First-principles data

rhombohedral ScC$_6$N$_9$ (R32), nonmagnetic calculation
functional: r2SCAN+rVV10
volume: 21 Å³/atom

C2H8N10O2 (P21/c)
functional: HSE06 hybrid DFT
computed E$_g$: 4.3 eV

rock-salt CaSe (Fm-3m)
functional: r2SCAN+rVV10
average QTAIM atomic volume of Ca: 13.8 Å^3
average QTAIM atomic volume of Se: 37.8 Å^3

Tb2BiO2 (I4/mmm)
functional: r2SCAN meta-GGA
n(Tb 5d) per atom summed over filled states: 1.4
centre of gravity of the occupied Tb 5d states with respect to the Fermi energy: -4.54 eV
n(Bi 6s) per atom summed over filled states: 1.8
centre of gravity of the occupied Bi 6s states with respect to the Fermi energy: -10.64 eV
n(Bi 6p) per atom summed over filled states: 3.7
centre of gravity of the occupied Bi 6p states with respect to the Fermi energy: -2.00 eV

rhombohedral Y-Nb-Co compound YNb$_2$Co$_9$ (R$\bar{3}$m)
functional: r2SCAN meta-GGA
n(Y 4d) per atom summed over filled states: 2.4
centre of gravity of the occupied Y 4d states with respect to the Fermi energy: -2.89 eV
n(Nb 4d) per atom summed over filled states: 4.4
centre of gravity of the occupied Nb 4d states with respect to the Fermi energy: -2.32 eV
n(Co 3d) per atom summed over filled states: 7.7
centre of gravity of the occupied Co 3d states with respect to the Fermi energy: -2.78 eV

tetragonal Mo-Rh-Zn compound Mo$_2$Rh$_3$Zn (P4/mmm)
functional: r2SCAN meta-GGA
interband imaginary permittivity ε″ at 3 eV: 23
interband imaginary permittivity ε″ at 5 eV: 8.9

NaSr2ReO6 (P21/c)
functional: r2SCAN meta-GGA
volume: 13 Å³/atom

ErFe₄Al₉Si₆ (P4₂/nmc, tetragonal)
functional: r2SCAN meta-GGA
average net Bader charge per Er atom: 1.51 e
average net Bader charge per Fe atom: -2.56 e
average net Bader charge per Al atom: 1.63 e
average net Bader charge per Si atom: -0.99 e

tetragonal thorium magnesium silicide ThMgSi$_2$ (I4$_1$/amd)
functional: r2SCAN meta-GGA
CIELAB lightness L*: 79
CIELAB a*: 1
b* (CIELAB color): 3
C* (CIELAB color): 3

orthorhombic cadmium metastannate (Pnma), Bi on the Cd site, substitution level 1/8
functional: r2SCAN meta-GGA
computed largest E$_g$ near the Fermi energy: 1.563 eV
computed energy gap between occupied and unoccupied states: 0.000 eV
observed: undoped CdSnO3 (Pnma): optical gap 3.0 eV (at an unstated temperature)

trigonal SnHf$_2$S$_5$Se (P3m1), Br on the Se site, substitution level 1/4
functional: HSE06+D3(BJ)
remark: doubtful
total spin magnetic moment of the cell: 0.500 Bohr magnetons
largest local spin magnetic moment μ$_{spin}$: 0.070 Bohr magnetons

cubic Nb-Mn-Fe-Sn compound NbMnFeSn (F$\bar{4}$3m)
functional: r2SCAN meta-GGA
bare Drude plasma energy: 2.53 eV
first (lowest) plasmon energy: 18.00 eV
solar absorptance α$_s$ (opaque): 44 %
VLT (10 nm film): 26 %
mean interband ε″ (800–2500 nm): 39

tetragonal calcium iridium aluminum silicide Ca$_2$Ir$_3$AlSi$_4$ (P$\bar{4}$m2)
functional: r2SCAN meta-GGA
electric field gradient V$_{zz}$ at Ca: 1.61 ×10²¹ V/m²
Ca quadrupolar asymmetry parameter η$_Q$: 0.07
unsigned quadrupole coupling constant (QCC) of Ca: 1.59 MHz
highest NQR transition frequency for Ca: 0.340 MHz
electric field gradient V$_{zz}$ at Al: -0.42 ×10²¹ V/m²
Al quadrupolar asymmetry parameter η$_Q$: 0.00

sillimanite (Al$_2$SiO$_5$)
functional: r2SCAN meta-GGA
magnetization M: 0.0 μ_B/atom

triclinic bismuth indium tantalum oxide Bi$_3$InTa$_4$O$_{16}$ (P1)
functional: r2SCAN meta-GGA
minimum Ta–O interatomic distance: 1.88 angstrom
minimum In–O interatomic distance: 2.12 angstrom
minimum Bi–O interatomic distance: 2.19 angstrom

TiNb3O6 (R-3)
functional: r2SCAN+U
ΔH$_f$: -2.8 eV per atom

hexagonal barium chromium molybdenum oxide Ba$_3$Cr$_2$MoO$_9$ (P6$_3$/mmc), calculated at 300 K
functional: r2SCAN+U
κ$_{ph}$ ∥ a: 6.1 W m⁻¹ K⁻¹
b-axis lattice thermal conductivity: 6.1 W m⁻¹ K⁻¹
lattice thermal conductivity κ$_l$ in the c direction: 7.1 W m⁻¹ K⁻¹

orthorhombic Hf-Zn-Ga compound Hf$_2$ZnGa (Amm2)
functional: PET-OMat-S (machine-learned potential)
lowest zone-center optical phonon frequency (negative if imaginary): 91.55 cm⁻¹

monoclinic Sc$_3$Te$_2$S$_2$ (C2/m), calculated at 600 K
functional: r2SCAN meta-GGA
median phonon MFP for thermal transport: 21 nm
median v$_g$ of heat-carrying phonons: 2.4 km s⁻¹
median τ$_{ph}$ (heat carriers): 7.7 ps

monoclinic ordered Si$_{0.5}$Ge$_{0.125}$Sn$_{0.375}$ (P2)
functional: r2SCAN+rVV10
computed E$_g$: 0.0 eV

orthorhombic Sc-Mn-Rh compound Sc$_6$MnRh$_5$ (Immm)
functional: r2SCAN meta-GGA
m(Mn): 4.00 Bohr magnetons

orthorhombic vanadium chromium boride VCrB (Cmcm)
functional: r2SCAN meta-GGA
CIELAB lightness L*: 80
CIELAB a*: 0.00
b* (CIELAB color): 3
C* (CIELAB color): 3

monoclinic lithium vanadium oxide LiVO$_2$ (C2/m)
functional: r2SCAN+U
magnetization M: 0.0 μ_B/atom

rhombohedral Mg-Ta-Rh compound Mg$_3$TaRh$_4$ (R$\bar{3}$m)
functional: r2SCAN meta-GGA
width of the hyperbolic region: 0.00 eV
mean interband ε″ (800–2500 nm): 42